Experiment gives Al10Fe2Yb (Cmcm) a Sommerfeld coefficient of 35 mJ/(mol K²) (roughly, at a low temperature, from the heat capacity, on a single crystal).
Task: estimate the r²SCAN result for Al<sub>10</sub>Fe<sub>2</sub>Yb (space group Cmcm, No. 63).
Answer: E<sub>hull</sub> 0.0 meV atom⁻¹, E<sub>coh</sub> 3.92 eV atom⁻¹, density of states at the Fermi level 0.38 per eV per atom, bare electronic specific heat coefficient γ 11.7 mJ/(mol K²), density ρ 4.62 g/cm3 and ΔH<sub>f</sub> (incl. SOC) -0.284 eV atom⁻¹

Experimentally, PtTe (R-3m) has a Sommerfeld coefficient of 3 mJ/(mol K²) (from 0.63 to 2.3 K, from the heat capacity, on a single crystal).
Task: estimate the PBEsol + spin-orbit coupling result for PtTe (space group R-3m, No. 166).
Answer: superconducting energy gap 0.063 meV, London penetration depth λ<sub>L</sub> 41 nm, coherence length 1800 nm, renormalized Sommerfeld coefficient γ<sub>0</sub>(1 + λ<sub>ep</sub>) 3.3 mJ/(K² mol of formula units), N(E<sub>F</sub>) for both spins 0.47 per eV per atom and free-carrier plasma frequency 5.9 eV

Q: What does r²SCAN give for CsCl-type MnV?
A: The heat capacity C<sub>v</sub> at 50 K is 5.2 J/(mol K), the heat capacity C<sub>v</sub> at 100 K is 23.4 J/(mol K), the heat capacity C<sub>v</sub> at 200 K is 40.4 J/(mol K), the heat capacity C<sub>v</sub> at 298 K is 45.2 J/(mol K), the heat capacity C<sub>v</sub> at 600 K is 48.6 J/(mol K) and the heat capacity C<sub>v</sub> at 1000 K is 49.4 J/(mol K).

Q: What does r²SCAN give for NbMo4Ir5 (space group P4/mmm)?
A: The E<sub>hull</sub> is 41 meV atom⁻¹, the E<sub>coh</sub> is 6.83 eV atom⁻¹, the density of states at the Fermi level is 0.55 per eV per atom, the bare electronic specific heat coefficient γ is 13.0 mJ/(mol K²), the density ρ is 15.96 g/cm3 and the ΔH<sub>f</sub> (incl. SOC) is -0.372 eV atom⁻¹.